Calculated properties

beta-WB; Eliashberg theory (on r2SCAN's linear response, with PBEsol's spin-orbit correction); γ (r2SCAN, with SOC correction if any): 3.13 mJ/(mol K²); anisotropic Eliashberg Tc with the r2SCAN functional (incl. SOC correction, if any): 6.7 K; electron-phonon coupling strength: 0.69; isotropic Eliashberg T_c: 6.3 K; superconducting gap variation across the Fermi surface (r2SCAN, SOC-corrected where applicable): 47 %; clean-limit London penetration depth (r2SCAN, with any spin-orbit correction): 36 nm; vs measured: superconducting temperature = 2.8 K (by magnetic measurements); WB (I41/amd): Sommerfeld coefficient = 2.12 mJ/(mol K²)
Ba(O₂)₂ (R-3m, rhombohedral); r2SCAN+rVV10, harmonic; upper-to-lower edge frequency ratio of the lowest phonon band gap (r2SCAN, 1 if no gap): 1.29; r2SCAN zero-point vibrational energy: 56.5 meV atom⁻¹; r2SCAN vibrational entropy at 298 K: 138.5 J/(mol K)